1. BiCdSeS (R3m, rhombohedral): PET-OMat-S (machine-learned potential) Voigt–Reuss–Hill shear modulus 10.00 GPa, modulus of elasticity (Hill average) 28.13 GPa, C11 64.73 GPa, C12 44.16 GPa, C13 45.97 GPa, C33 54.00 GPa
2. Fm-3m Au(111) on Pna21 MgGeN2(100): r2SCAN+rVV10 closest atomic contact across the interface 2.16 angstrom, interface dipole potential 0.754 eV
3. PmNdO₂Se (P3m1, trigonal): r2SCAN electron effective mass for density of states calculations 0.99 m₀, conduction band effective density of states N_c at room temperature 2.5e+19 per cm³, CB1–CB2 separation 2.02 eV, hole effective mass m_p* 0.87 m₀, m_dh* 2.0 m₀, effective valence band density of states (300 K) 6.9e+19 per cm³
4. (100)-oriented RbClF surface (I4/mmm, tetragonal), t_film = 7.9 Å: vdW-DF-cx E_surf 0.49 J m-2
5. silver titanium sulfide Ag₅TiS₄ (P1̄, triclinic): r2SCAN+rVV10 volume per atom 18.4 Å³ per atom
6. bismuth chromium selenide BiCrSe₃ (P2₁/m, monoclinic): r2SCAN+rVV10 Curie point T_c 157 K, molecular-field ordering temperature 344 K, Curie-Weiss temperature θ_CW 344 K, bandwidth of spin-wave excitations 89 meV
7. intermetallic NiCu₄Zn₅ (P4/mmm, tetragonal): r2SCAN mean Bader effective charge Q_B of Ni -0.26 e, mean Bader effective charge Q_B of Cu -0.17 e, mean Bader effective charge Q_B of Zn 0.18 e
8. intermetallic LuThPd₂ (Amm2, orthorhombic): r2SCAN g(E_F) 0.76 per eV per atom
9. yttrium platinum antimonide YPtSb (F4̄3m, cubic), Sb monovacancy: r2SCAN with HSE06 band edges (remark: further charges may be stable) (+/0) CTL above the VBM 0.12 eV, (+/0) CTL below the CBM 0.67 eV, (0/-) CTL above the VBM 0.59 eV, (0/-) CTL below the CBM 0.20 eV
10. Se (C222₁, orthorhombic), mobile holes (h⁺): HSE06+SOC thermoelectric power (TEP) at room temperature with doping of 1e+18 per cubic centimetre 534 μV K⁻¹, thermoelectric power (TEP) at room temperature with doping of 1e+19 per cubic centimetre 342 μV K⁻¹, thermoelectric power (TEP) at room temperature with doping of 1e+20 per cubic centimetre 190 μV K⁻¹, thermoelectric power (TEP) at room temperature with doping of 1e+21 per cubic centimetre 95 μV K⁻¹
11. intermetallic La₅IrIn (P4/mmm, tetragonal): r2SCAN g(E_F) 1.10 per eV per atom
12. barium yttrium sulfide Ba₂YS₃ (P3̄m1, trigonal), (101̄0)-oriented surface, t_film = 14.4 Å: HISS work function φ 2.54 eV
13. TaNbB4 (P6/mmm), 2 + 2 superlattice: PET-OMAD-S (machine-learned potential) bulk modulus K 263 GPa
14. Al2SnO5 (Cmcm), holes: r2SCAN+SOC thermoelectric power (TEP) at 900 K with doping of 1e+18 per cubic centimetre 884 μV K⁻¹, thermoelectric power (TEP) at 900 K with doping of 1e+19 per cubic centimetre 686 μV K⁻¹, thermoelectric power (TEP) at 900 K with doping of 1e+20 per cubic centimetre 488 μV K⁻¹, thermoelectric power (TEP) at 900 K with doping of 1e+21 per cubic centimetre 290 μV K⁻¹
15. strontium lanthanum gold selenide SrLaAuSe₃ (Cmcm, orthorhombic): r2SCAN+rVV10 (remark: without LO-TO splitting) highest-frequency Γ mode without LO–TO splitting 179 cm⁻¹
16. Zn₃Mg₂S₂SeTe₂ (Cm, monoclinic): r2SCAN volume per atom 25.0 Å³ per atom
17. intermetallic VMo₄Al (C2/m, monoclinic): r2SCAN real dielectric function ε_1(633 nm) 2.8, imaginary relative permittivity (2nk) at 633 nm 33
18. intermetallic Sr₆Ca₃Ir (Cmcm, orthorhombic): r2SCAN Ir 5d electron count per atom (filled states) 9.0, mean energy of the filled iridium 5d states measured from the Fermi level -1.83 eV
19. intermetallic Y₂Hg₂In (P4/mbm, tetragonal), (100) plane strained biaxially by -1.5%: PBEsol N(E) within ~0.2 eV of E_F 0.645 states/eV per atom, strain energy 3.661 meV per atom, mean in-plane normal stress in the tension-positive convention -1.518 GPa
20. Au(111)/V-terminated V₂AlC(0001) interface: r2SCAN+rVV10 (remark: this method failed its lab check) interface separation energy 4.28 J m-2, adhesion energy W_ad (capped at twice the metal's surface energy) 2.45 J m-2, θ_c 0 degrees
21. grossular (Al₂Ca₃Si₃O₁₂): vdW-DF3-opt2 ΔH_f -3.26 eV/atom [experiment: formation enthalpy -6632.9 kJ/mol (grossular, 298 K)]
22. strontium gold nitride Sr₃AuN (Pm3̄m, cubic): r2SCAN+rVV10 volume per atom 27.1 Å³ per atom
23. intermetallic Cr₃Rh (Pm3̄n, cubic): r2SCAN+SOC magneto-crystalline anisotropy energy density K_MCA -2.48 MJ/m³, E_MCA -0.28 meV per magnetic atom
24. La2Ga3Ge (Fmmm): r2SCAN principal component of the electric field gradient at the germanium site -5.62 ×10²¹ V/m², electric field gradient asymmetry η at the germanium nucleus 0.06, Ge quadrupolar coupling magnitude 26.6 MHz, highest ν_NQR(Ge) 4.43 MHz
25. intermetallic Zr₆NiIn₂ (P6̄2m, hexagonal): HSE06 ΔH_f -0.31 eV/atom
26. magnesium telluride MgTe (R3̄m, rhombohedral), T = 600 K: r2SCAN+rVV10 κ_L,a 4.0 W/(m K), κ_L,b 4.0 W/(m K), c-axis lattice thermal conductivity 0.66 W/(m K)
27. wurtzite BeO (P6₃mc, hexagonal), H–Li complex (Hᵢ–Li_Be): HSE06 (remark: shallow levels aren't counted) highest stable charge state 1 e, lowest stable charge state q_min -2 e
28. Mn3AlC (Pm-3m): r2SCAN vibrational free energy at 50 K 54 meV per atom, vibrational free energy at 100 K 52 meV per atom, vibrational free energy at 200 K 40 meV per atom, vibrational free energy at 298 K 20 meV per atom, vibrational free energy at 600 K -80 meV per atom, vibrational free energy at 1000 K -270 meV per atom
29. SiO2 (Cc): MACE-MPA-0+D3(BJ) (machine-learned potential) volume per atom 14.9 Å³ per atom [experiment: volume 14.65 Å³/atom (diffraction)]
30. CdZn3Se4 (P-43m): GW (G0W0 from r2SCAN) theoretical lowest direct bandgap 2.37 eV, quasiparticle weight at the valence band maximum 0.78, spectral weight of the quasiparticle peak at the CBM 0.81, theoretical energy gap including spin-orbit interaction 2.25 eV, theoretical minimum vertical band gap in the presence of SOC 2.25 eV [experiment: CdZn3Se4 (alloy, F-43m): band gap 2.46 eV (film, 15 K, photoluminescence)]
31. calcium manganese copper arsenide Ca₂MnCu₃As₄ (P4̄m2, tetragonal): r2SCAN magnetic moment 0.00 μB/atom
32. Rb4PdSi2O7 (P-1): r2SCAN mean Bader effective charge Q_B of Rb 0.87 e, mean Bader effective charge Q_B of Pd 0.74 e, mean Bader effective charge Q_B of Si 3.29 e, mean Bader effective charge Q_B of O -1.54 e